Calculated properties

At the PBEsol level, AgCsF6FrGa [F-43m] shows a cell volume per atom of 17.1 Å³ per atom.
According to r²SCAN, a random alloy of SrAl3In [I4/mmm] has a cell volume per atom of 23.8 Å³ per atom.
According to SevenNet-l3i5 (machine-learned potential), LaZrCo2Si2 [P-3m1] (-2% biaxial strain in the (0001) plane) has a cell volume per atom of 17.3 Å³ per atom.
According to r²SCAN, Cs4PI [C2/m] has a cell volume per atom of 57.0 Å³ per atom.
At the MS2 level, AgCs2S4V [Fddd] shows a cell volume per atom of 31.6 Å³ per atom. In experiments on it, the volume is 30.87 Å³/atom (diffraction).
At the r²SCAN level, Ni3TlPbS2 [R-3m] shows a cell volume per atom of 17.5 Å³ per atom.
At the r²SCAN+rVV10 level, SnGeSe2 [Pm] shows a cell volume per atom of 25.5 Å³ per atom.
According to rVV10, C10H18Br2N4Se2Sn [P-1] has a cell volume per atom of 11.5 Å³ per atom.